Formula, Symmetry, System, Functional, Atomic volume [Å3/atom], experiment
NiSeS, Pmn21, -, r2SCAN meta-GGA, 17.1, -
Al2Ba3Si4, "P-3m1, No. 164", -, r2SCAN meta-GGA, 27.1, -
K4HCl3, Pm-3m, -, PET-OMAD-S (machine-learned potential), 29.3, -
fcc Ir, Fm-3m, at 8 GPa, DFT (PBEsol), 13.8, Ir (Fm-3m) at ambient pressure: volume 14.15 Å³/atom (diffraction)
B2 ruthenium aluminide, "Pm-3m, No. 221", 6 GPa, DFT (PBE), 13.3, RuAl (Pm-3m) at ambient pressure: volume 13.39 Å³/atom (diffraction)
Cl9Rb3W2, "P63/mmc, No. 194", -, HSEsol, 26.9, -
thallium tetrathiophosphate, "I-43m, No. 217", -, r2SCAN+rVV10, 26.8, Tl3PS4 (Pnma): volume 26.53 Å³/atom (diffraction)
CuF6Mo, "P-1, No. 2", -, r2SCAN+U, 12.9, -